Simulation summary

r²SCAN predicts that Ga2AlPAs2 (Imm2) has a lowest optical phonon at the zone centre (negative if imaginary) of 78.60 cm⁻¹, a mean linear thermal expansion coefficient at 300 K of 4.798 10⁻⁶/K, a mean Grüneisen parameter at 300 K of 0.672, a heat capacity at constant pressure at 300 K of 134.16 J/(mol K) and an entropy at 298.15 K of 169.98 J/(mol K).

r²SCAN predicts that ordered Ga₀.₅Al₀.₅P (Pmm2) has a lowest optical phonon at the zone centre (negative if imaginary) of 85.55 cm⁻¹, a mean linear thermal expansion coefficient at 300 K of 3.962 10⁻⁶/K, a mean Grüneisen parameter at 300 K of 0.621, a heat capacity at constant pressure at 300 K of 42.20 J/(mol K) and an entropy at 298.15 K of 46.26 J/(mol K).

PET-OMAD-S (machine-learned potential) predicts that VInO₄ (Cmcm) has a lowest optical phonon at the zone centre (negative if imaginary) of 100.5 cm⁻¹, a mean linear thermal expansion coefficient at 300 K of 5.360 10⁻⁶/K, a mean Grüneisen parameter at 300 K of 0.538, a heat capacity at constant pressure at 300 K of 111.90 J/(mol K) and an entropy at 298.15 K of 118.68 J/(mol K).

PET-OMAD-S (machine-learned potential) gives Cd₃BeTe₄ (I-42m) a lowest optical phonon at the zone centre (negative if imaginary) of 42.52 cm⁻¹, a mean linear thermal expansion coefficient at 300 K of 11.36 10⁻⁶/K, a mean Grüneisen parameter at 300 K of 1.164, a heat capacity at constant pressure at 300 K of 190.56 J/(mol K) and an entropy at 298.15 K of 337.28 J/(mol K).

PET-OMAD-S (machine-learned potential) predicts that ZrGe (Cmcm) has a lowest optical phonon at the zone centre (negative if imaginary) of 103.6 cm⁻¹, a mean linear thermal expansion coefficient at 300 K of 10.42 10⁻⁶/K, a mean Grüneisen parameter at 300 K of 1.804, a heat capacity at constant pressure at 300 K of 47.68 J/(mol K) and an entropy at 298.15 K of 63.38 J/(mol K).

r²SCAN gives RbCl (R3m) a lowest optical phonon at the zone centre (negative if imaginary) of 62.28 cm⁻¹, a mean linear thermal expansion coefficient at 300 K of 34.29 10⁻⁶/K, a thermal expansion coefficient across the c axis at 300 K of 34.44 10⁻⁶/K, a thermal expansion coefficient along the c axis at 300 K of 33.99 10⁻⁶/K, a mean Grüneisen parameter at 300 K of 1.502 and a heat capacity at constant pressure at 300 K of 51.22 J/(mol K). In experiments on RbCl (Fm-3m), the linear thermal expansion coefficient is 40.2 10⁻⁶/K (295 K, compiled room-temperature measurements), the linear thermal expansion coefficient is 36 10⁻⁶/K (293 K), the Grüneisen parameter is 1.45 (300 K) and the heat capacity is 52 J/(mol K).

r²SCAN gives MgYPd2 (Fm-3m) a lowest optical phonon at the zone centre (negative if imaginary) of 83.46 cm⁻¹, a mean linear thermal expansion coefficient at 300 K of 15.20 10⁻⁶/K, a mean Grüneisen parameter at 300 K of 2.061, a heat capacity at constant pressure at 300 K of 100.04 J/(mol K) and an entropy at 298.15 K of 164.52 J/(mol K).

PET-OMAD-S (machine-learned potential) gives Ru₂TaMg (Fm-3m) a lowest optical phonon at the zone centre (negative if imaginary) of 152.3 cm⁻¹, a mean linear thermal expansion coefficient at 300 K of 7.909 10⁻⁶/K, a mean Grüneisen parameter at 300 K of 1.841, a heat capacity at constant pressure at 300 K of 93.04 J/(mol K) and an entropy at 298.15 K of 118.80 J/(mol K).